Task: estimate the HSE06, as a correction to r2SCAN+rVV10 result for the (01-11) surface of Hf2(CN2)N2 in P-3m1, trigonal.
Answer: surface HSE06 ionisation potential (IP) 6.19 eV and surface electron affinity (EA) from the HSE06 hybrid functional 2.62 eV

Q: What does DFT (PBEsol) give for Ga2Se2Te in I4_1md, tetragonal?
A: The V/N is 28.3 Å3/atom.
Measurements on it find a volume of 28.26 Å³/atom (diffraction).

Q: What does r2SCAN+rVV10 give for trigonal SiO2(01-11) on top of InGaAs2(100) [zincblende (110)]?
A: The smallest cross-interface atomic separation is 1.83 angstrom.

Q: What does r2SCAN+rVV10 give for SrCa3Se4 in P4/mmm, tetragonal (evaluated at temperature T = 300 K)?
A: The third-order force as a percentage of the second-order force for classical thermal displacements is 18, the percent 4-phonon contribution to τ⁻¹ of heat-carrying phonons is 11 and the percentage of κ_lat carried by phonon coherences is 2.

Q: What does DFT (PBEsol) give for the (110) surface of Ag2TeS in Cmc2_1, orthorhombic (12.2 Å thick film)?
A: The surface energy σ is 0.44 J m⁻².

Q: What does PBEsol against the same mixture relaxed again give for Ba2Ga2O5 in Pbca (compare: mixture)?
A: The formation energy with respect to competing phases (PBEsol) is 25 meV per atom.

Q: What does r2SCAN meta-GGA give for Mg3Hf2Zr2 in Cmmm, orthorhombic?
A: The NN Hf–Hf separation is 3.07 angstrom, the NN Mg–Mg separation is 3.07 angstrom and the NN Zr–Zr separation is 3.07 angstrom.

Task: estimate the r2SCAN+rVV10 result for the (110) surface of Ca3PI3 in I4_132, cubic (top layer a half layer of Ca2I4, then PI3).
Answer: ESS − EV (filled surface states) 0.22 eV and direction-averaged surface stress (tensile positive) 0.0 N/m

Q: What does HSE06 hybrid DFT give for NaLiCa4Sb2O2 in P-4m2?
A: The calculated smallest valence-to-conduction band separation at the same k-point is 1.81 eV.

Q: What does r2SCAN with HSE06 band edges give for a C-for-O substitution (CO) in chekhovichite (Bi2Te2O5(TeO3)2) (reduced coordinates (0.24, 0.17, 0.39), position 4e)?
A: The unpaired-spin count for q = +4 is 0.00, the unpaired-spin count for q = +3 is 1, the unpaired-spin count for q = +2 is 0.00, the unpaired-spin count for q = 0 is 0.00, the unpaired-spin count for q = -1 is 1 and the unpaired-spin count for q = -2 is 0.00.

Q: What does r2SCAN+rVV10 with HSE06 band edges give for a MgTi2O5(001)/SrTiO3(100) stack?
A: The valence band step from SrTiO3 to MgTi2O5 is -0.44 eV and the conduction band step from SrTiO3 to MgTi2O5 is 0.68 eV.

Task: estimate the AM05 result for the (10-10) surface of La6GaSn2 in P-62m, hexagonal (7.1 Å thick film).
Answer: near-Fermi-level density of states (DOS, window half-width ≈ 0.2 eV) 1.369 states/eV per atom

Task: estimate the HSEsol result for FeCo3Pd2 in P3m1, trigonal.
Answer: calculated E_gap 0.00 eV

Q: What does r2SCAN meta-GGA give for MgPd14Al in P4/mmm?
A: The ΔHf is -0.29 eV per atom.

Q: What does r2SCAN + spin-orbit coupling give for holes in Sr3SiO in Imma (remark: The undoped crystal's own electrons and holes change the coefficient by 10 μV/K or more up to 10¹⁸ per cm³ at 600 K and up to 10¹⁹ at 900 K, and the second set's often at heavier doping and lower temperature too. Those values hang on the gap, and on giving electrons and holes the same relaxation time. r2SCAN usually makes a gap too narrow. HSE06 gives these bands a gap of 0.58 eV)?
A: The S (300 K, doping 1e+18 cm⁻³) is 358 μV/K, the S (300 K, doping 1e+19 cm⁻³) is 197 μV/K, the S (300 K, doping 1e+20 cm⁻³) is 85 μV/K and the S (300 K, doping 1e+21 cm⁻³) is 27 μV/K.

Task: estimate the r2SCAN meta-GGA result for InBSb2 in P-4m2.
Answer: density ρ 5.934 g/cm³, mean nearest-neighbor separation 2.523 angstrom, unit-cell edge length a 4.105 angstrom, c 12.26 angstrom and mean bond length between the B site and its 4 nearest neighbours 2.389 angstrom

Q: What does r2SCAN+U give for NiVO4 in Imma, orthorhombic?
A: The ΔHf is -1.69 eV per atom.

Q: What does r2SCAN+rVV10 give for trigonal Si3N4(10-10) on top of Bi2TeO6(010)?
A: The work of interfacial separation is 3.42 J m⁻², the smallest cross-interface atomic separation is 1.63 angstrom and the potential step due to the interface dipole is 1.46 eV.

Q: What does r2SCAN+rVV10 give for PrHg(100) on top of Ba2PdF6(100)?
A: The smallest cross-interface atomic separation is 2.30 angstrom and the potential step due to the interface dipole is -1.02 eV.

Q: What does r2SCAN meta-GGA give for the (11-20) surface of SrBeAsH in P3m1, trigonal (9.9 Å thick film)?
A: The VBM depth below vacuum is 4.18 eV.

Q: What does r2SCAN+rVV10 give for BaSrAu in C2/m, monoclinic?
A: The energy above hull (E_hull) is 44 meV per atom, the cohesive energy is 3.16 eV per atom, the density ρ is 5.18 g/cm³ and the ΔEf with SOC is -0.499 eV per atom.

Task: estimate the HSE06 hybrid DFT result for Ru2TiGe in Fm-3m.
Answer: calculated smallest valence-to-conduction band separation at the same k-point 0.92 eV, calculated SOC-corrected band gap 0.68 eV and calculated smallest direct gap including spin–orbit coupling (SOC) 0.90 eV

Task: estimate the r2SCAN meta-GGA result for a neutral vacant Ti site (VTi) in Ti3SnO8 in Cmmm, orthorhombic.
Answer: net magnetic moment of the vacancy supercell relative to the pristine supercell 0.00 μB

Task: estimate the r2SCAN+SOC result for Pd4Ag2AlZn in P4/mmm, tetragonal.
Answer: calculated E_gap 0.00 eV